First-principles data

According to LDA, CrNi6Sn in P4/mmm (+2% uniaxial strain along [001]) has a net spin moment of 0.22 Bohr magnetons per atom. According to GGA-PBEsol, the (100) surface of Ni2Ge3O8 in C2/m (4.7 Å film) has a net spin moment of 0.31 Bohr magnetons per atom. At the HSE level, NaCuMnSe2 in Cm shows a net spin moment of 0.00 Bohr magnetons per atom. According to r²SCAN, CrNi9In2 in P4/mmm has a net spin moment of 0.03 Bohr magnetons per atom. At the GGA-PBEsol level, cubic intermetallic FeCu7 in Fm-3m (remark: not the ground state) shows a net spin moment of 0.31 Bohr magnetons per atom. At the r2SCAN+rVV10 level, cubic francium neptunium chloride Fr2NpCl6 in Fm-3m shows a net spin moment of 0.33 Bohr magnetons per atom. According to HSEsol, monoclinic Mg27Cd8PoTe36 in Pm has a net spin moment of 0.00 Bohr magnetons per atom. According to r²SCAN, orthorhombic intermetallic Ti9Nb4Al11 in Cmmm has a net spin moment of 0.09 Bohr magnetons per atom. According to MS-B86bl, the (100) surface plane of tetragonal intermetallic Fe2RhAu in I4/mmm (thickness t = 5.7 Å) has a net spin moment of 1.81 Bohr magnetons per atom. At the r²SCAN level, rhombohedral intermetallic Ba6AuIn in R-3 shows a net spin moment of 0.00 Bohr magnetons per atom. According to GGA-PBEsol, CdI2-type titanium dichloride has a net spin moment of 0.00 Bohr magnetons per atom. At the r²SCAN level, double perovskite La2NiTiO6 shows a net spin moment of 0.00 Bohr magnetons per atom. At the r²SCAN level, cubic barium plutonium tantalum oxide Ba2PuTaO6 in Fm-3m shows a net spin moment of 0.50 Bohr magnetons per atom. According to rev-vdW-DF2, rhombohedral Cr2SSe2 in R-3m has a net spin moment of 1.20 Bohr magnetons per atom. At the TM level, cubic intermetallic CrAu3 in Pm-3m (biaxial ε∥ = +1%, (001) plane) shows a net spin moment of 1.12 Bohr magnetons per atom. According to PBE+U, helvine (Be3Mn4Si3O12S) (remark: in its own antiferromagnetic order) has a net spin moment of 0.00 Bohr magnetons per atom. Experiment gives RbCr(SO4)2 (P-3) a saturation moment per atom of 0.25 μB (powder, 1.8 K, magnetisation against field). At the r2SCAN+U level, trigonal RbCr(SO4)2 in P-3 shows a net spin moment of 0.25 Bohr magnetons per atom. According to HSE, hexagonal intermetallic BaNi3Li2 in P6/mmm (lattice parameters set to BaNi3Zn2 values) has a net spin moment of 0.06 Bohr magnetons per atom. At the r²SCAN level, CuP2 in P21/c shows a net spin moment of 0.00 Bohr magnetons per atom. According to r²SCAN, hexagonal thallium antimonide in P63mc has a net spin moment of 0.00 Bohr magnetons per atom. At the r2SCAN+D4 level, trigonal Li2HgGaGeSb in P3m1 shows a net spin moment of 0.00 Bohr magnetons per atom. At the HSE level, Mg3Al2Se6 in R-3m shows a net spin moment of 0.00 Bohr magnetons per atom. According to HSE, monoclinic intermetallic Co5Pt2 in C2/m has a net spin moment of 1.60 Bohr magnetons per atom. According to r2SCAN+rVV10, K2ReBr4Cl2 in C2/m has a net spin moment of 0.00 Bohr magnetons per atom.